First-principles data

BaBOF3 [P21/c, monoclinic]; HSE06; calculated minimum direct band gap 9.29 eV; calculated SOC-corrected band gap 9.14 eV
ordered GeSe0.5S0.5 [R3m, rhombohedral]; HSE06; calculated minimum direct band gap 1.66 eV; calculated SOC-corrected band gap 0.65 eV; vs experiment: GeSe0.5S0.5 (alloy, Pnma): smallest direct gap = 1.38 eV (polarised absorption and photoreflectance), band gap = 1.38 eV (polarised absorption and photoreflectance)
Nb2SrO4 [Pbcm, orthorhombic]; r²SCAN; calculated minimum direct band gap 1.66 eV
Ba3Ta2S8 [P2/m]; r2SCAN+rVV10; calculated minimum direct band gap 1.10 eV; calculated SOC-corrected band gap 0.90 eV